Task: estimate the RPBE result for β-AlLi (at 5 GPa).
Answer: average DOS within approximately ±0.2 eV of the Fermi level 0.163 states/eV per atom and ⟨vF⟩ 5.351 10⁵ m/s

Task: estimate the PBE, for the best-conducting or the mean polarisation result for cubic Ga2Ni [Fm-3m, cubic] (wavelength: 800, thickness: 10).
Answer: lowest plasmon energy (best-conducting or mean polarization) 14.26 eV

Experimentally, unstrained O2Zr (tetragonal, P42/nmc) has a static permittivity of 26 (ceramic, 298 K, at 100 kHz).
Q: What does PBE give for tetragonal O2Zr (+1.5% biaxial strain in the (110) plane) (remark: doubtful)?
A: The low-frequency dielectric constant is 185.5.

Task: estimate the r2SCAN with spin-orbit coupling result for rhombohedral Pb3SnTe4 [R-3m, rhombohedral].
Answer: r2SCAN+SOC band gap 0.00 eV

Task: estimate the PBEsol result for LuY2Al [P4/mmm].
Answer: bulk resistivity at room temperature 46.3 μΩ-cm

Task: estimate the r2SCAN result for B2 AgSc (+1% uniaxial strain along [001]).
Answer: average DOS within approximately ±0.2 eV of the Fermi level 0.714 states/eV per atom, ⟨vF⟩ 5.218 10⁵ m/s, unscreened plasma energy averaged over polarisation directions 5.329 eV, basal-plane Drude plasma energy ħω_p 5.303 eV, ωp ∥ c 5.380 eV and ⟨ρλ⟩ (orientational average) 10.14 10⁻¹⁶ Ω m²

Task: estimate the PET-OMAD-S (machine-learned potential) result for tetragonal CaRh2Si2 [I4/mmm, tetragonal] (remark: without LO-TO splitting).
Answer: highest optical phonon frequency at Γ 412 1/cm

Task: estimate the PET-MAD-S 1.6 (machine-learned potential) result for tetragonal Al3AsSb2 [I-4m2, tetragonal].
Answer: wavenumber of the lowest-lying optical phonon at the Brillouin zone centre (negative if imaginary) 65.64 1/cm, average lattice thermal conductivity at 300 K 34.25 W/mK, lattice thermal conductivity perpendicular to the c axis at 300 K 37.23 W/mK and lattice thermal conductivity (κxx + κyy + κzz)/3 at 300 K with one isotope per element 35.02 W/mK

Measurements on AsB (F-43m) at ambient pressure find a = 4.777 Å and a density of 5.22 g/cm³.
Task: estimate the PBEsol result for zinc blende AsB (at 10 GPa).
Answer: a 4.670 angstrom, theoretical density 5.591 g/cc, average nearest-neighbor distance ⟨dNN⟩ 2.022 angstrom, minimum first-shell coordination distance d_min of As 2.022 angstrom, first-shell As bond distance (max.) 2.022 angstrom and (V − V0)/V0 -6.078 %

Measurements on Mo (Im-3m) find a plasma energy of 7.2 eV (295 K, Drude fit). Measurements on Mo (Im-3m) find a product of resistivity and mean free path of 7.7 10⁻¹⁶ Ω m² (film, 295 K, by Fuchs' model, Fuchs-Sondheimer fit of resistivity against thickness).
Q: What does r2SCAN give for body-centered cubic Mo?
A: The average DOS within approximately ±0.2 eV of the Fermi level is 0.562 states/eV per atom, the ⟨vF⟩ is 8.406 10⁵ m/s, the unscreened plasma energy averaged over polarisation directions is 8.678 eV and the ⟨ρλ⟩ (orientational average) is 6.241 10⁻¹⁶ Ω m².

Task: estimate the r2SCAN result for monoclinic Cd2Ge3O8 [C2/m, monoclinic].
Answer: atomic volume 11.4 Å^3/atom

As measured, Fe2MnO4 (Fd-3m) has a Curie-Weiss temperature of 580 K (spinel, polycrystal, magnetic susceptibility).
Q: What does r2SCAN+U fit to orders give for spinel Fe2MnO4 (transition: Curie)?
A: The mean-field Curie temperature from energy mapping is 716 K, the Weiss constant from a fit to ordered spin states is -814 K, the width of the magnon spectrum from mapping the energies of magnetic orders onto a spin model is 100 meV and the spin-wave stiffness constant from a fit to the energies of magnetic configurations is 370 meV Å².

Q: What does r2SCAN+rVV10 give for NbPd2 [Immm]?
A: The solar absorptivity of a planar surface is 40 %, the plasmonic quality factor −ε1/ε2 at 633 nm is 0.00, the reflectance R at λ = 633 nm is 56 %, the visible light transmission (VLT) at 10 nm film thickness is 20 %, the polarization contrast in reflectance at 633 nm is 11 points and the imaginary part of the interband dielectric function averaged over 800–2500 nm is 25.9.

As measured, unstrained AlTi (phase not stated) has a resistivity of 48.5 μΩ cm (fused sample).
Task: estimate the PBEsol result for gamma-AlTi [P4/mmm, tetragonal] (+3% biaxial strain in the (001) plane).
Answer: wavenumber of the lowest-lying optical phonon at the Brillouin zone centre (negative if imaginary) 276.6 1/cm, ρab (phonon-limited, 300 K) 17.47 μΩ-cm, phonon-limited resistivity along the c axis at 300 K 26.65 μΩ-cm, EPC constant λ 0.405 and mean free path le of conduction electrons at 300 K 5.036 nm

Q: What does PBE give for hcp Mg?
A: The average DOS within approximately ±0.4 eV of the Fermi level is 0.403 states/eV per atom.

Q: What does PW91 give for InAl2AsSb2 [I-4m2]?
A: The computed VBM–CBM gap is 0.31 eV.

Q: What does PBEsol give for hexagonal AlCu6Rh [P-6m2, hexagonal]?
A: The atomic volume is 12.0 Å^3/atom.

Q: What does linear response in PBEsol give for hexagonal LaPdSi [P-6m2, hexagonal]?
A: The electron-phonon coupling constant is 0.96.

Experimentally, Sr (Fm-3m) has a volume of 56.32 Å³/atom (diffraction).
Q: What does r2SCAN give for cubic Sr [Fm-3m, cubic]?
A: The atomic volume is 56.8 Å^3/atom.

In experiments on unstrained Mg2Si (Fm-3m), the bulk modulus is 55 GPa.
Task: estimate the PBEsol result for cubic Mg2Si [Fm-3m, cubic] (-0.75% uniaxial strain along [110]).
Answer: compression modulus 57 GPa

Task: estimate the r2SCAN+rVV10 result for tetragonal Bi2PtTl2 [P4bm, tetragonal].
Answer: atomic volume 27.3 Å^3/atom

Task: estimate the r2SCAN result for orthorhombic In3Li3Ni2O8 [F222, orthorhombic].
Answer: theoretical density 6.15 g/cc, signed distance to the hull of all other phases (positive above) 27 meV/atom and cohesive energy Ec 4.47 eV/atom

Q: What does r2SCAN+rVV10 give for monoclinic InLi5O4 [P2/m, monoclinic]?
A: The atomic volume is 9.0 Å^3/atom.

Task: estimate the r2SCAN result for CrO(OH) [R3m].
Answer: total magnetic moment per atom 0.00 μ_B/atom